DFT results

Compound	Symmetry	measured	Method	Remark	Result
Dy2CuGe4O12	P-1	-	DFT (r2SCAN)	4f moments left out; the magnetic order is undecided	net magnetic moment μ 0.1 Bohr magnetons per atom
Ta2MoN3	P-6	-	MACE-MPA-0 (machine-learned potential)	-	elastic stiffness c44 83.36 GPa; polycrystalline Poisson's ratio ν (Hill average) 0.391; polycrystalline P-wave velocity 5.506 km s⁻¹; S-wave velocity of the polycrystalline material 2.329 km s⁻¹; elastic Debye temperature θD 353.0 K
Cs2GeF6	Fm-3m	volume 20.18 Å³/atom (diffraction)	DFT (r2SCAN)	-	volume per atom 20 Å3/atom
K2MnIrO6	Fm-3m	-	DFT (PBE)	-	volumetric mass density 6.01 g/cm^3; E_coh 4.36 eV atom⁻¹; electronic DOS g(EF) 0.39 per eV per atom
FeSbOF6	Ima2	-	r2SCAN+U	-	highest magnetic moment on any atom 4.09 Bohr magnetons; Js 0.00 T; FM stabilisation energy against the most favourable competing order -1 meV per magnetic atom
Pd2GeSb	P-6m2	-	DFT (PBEsol)	-	enthalpy of formation -0.4 eV atom⁻¹
brunogeierite (iron(II) orthogermanate)	-	-	DFT (r2SCAN)	-	enthalpy of formation -1.5 eV atom⁻¹
ice XI (dihydrogen monoxide)	-	volume 10.72 Å³/atom (diffraction)	rev-vdW-DF2	-	volume per atom 10 Å3/atom